Computed values

evGW0@PBEsol gives Cu3As [Pm-3m] a computed smallest direct gap of 1.277 eV.
r2SCAN gives the gallium aluminum phosphide Ga4AlP5 [I-4m2, no. 119] a computed smallest direct gap of 1.849 eV.
LDA+U predicts that C2H4N2NiS4 [P21/c] has a computed smallest direct gap of 2.148 eV.
LDA predicts that BiNa2O4Sb [C2, no. 5] has a computed smallest direct gap of 0.804 eV.
WC gives the strontium barium sulfide Sr4BaS5 [I4/mmm, no. 139] a computed smallest direct gap of 2.250 eV.
HSEsol gives BeZn3S4 [P-43m] (+0.8% uniaxial strain along [001]) a computed smallest direct gap of 3.857 eV.
Experiment gives TiO2 (anatase, I41/amd) a smallest direct gap of 3.98 eV (experiment quoted from earlier work). HSE06 gives baddeleyite titanium dioxide a computed smallest direct gap of 4.043 eV.
LDA (VWN) predicts that AgYTe2 [R3m] has a computed smallest direct gap of 0.609 eV.
HSE06+D3(BJ) gives Ga5InSSe5 [Cm, no. 8] a computed smallest direct gap of 1.752 eV, a hole mass (harmonic mean over directions) of 0.290 m_e, a shear modulus (Hill average) of 23.18 GPa, a Young's modulus (Hill average) of 57.54 GPa and a Poisson's ratio (Hill average) of 0.241.
vdW-DF3-opt1 predicts that Cl5NbRb2Se [I4mm, no. 107] has a computed smallest direct gap of 1.376 eV.
HSE06 predicts that Al5As4Ga3Sb4 [Cm, no. 8] has a computed smallest direct gap of 0.725 eV and a hole mass (harmonic mean over directions) of 0.232 m_e.
PBE0 gives AlAs3BIn [Cm, no. 8] a computed smallest direct gap of 1.854 eV.